First-principles data

Calculations on MnO<sub>3</sub>Cl [Cmc2<sub>1</sub>, #36] with HSE06+D3 yield a theoretical energy band gap of 3.19 eV. Calculations on Ta5W [P-3m1] (at 8 GPa) with r2SCAN yield a DOS near E<sub>F</sub> (about ±0.2 eV) of 1.055 states/eV per atom. With r2SCAN, we obtain for strontium indate (SrIn<sub>2</sub>O<sub>4</sub>) [Cmcm, #63] a cell volume per atom of 13.4 Å³/atom. Experimentally, SrIn2O4 (Pnma) has a volume of 13.10 Å³/atom (diffraction). With r2SCAN, we obtain for Ruddlesden–Popper NaLaTiO<sub>4</sub> (remark: without LO-TO splitting) a highest phonon wavenumber at q = 0 (without LO–TO splitting) of 914 1/cm.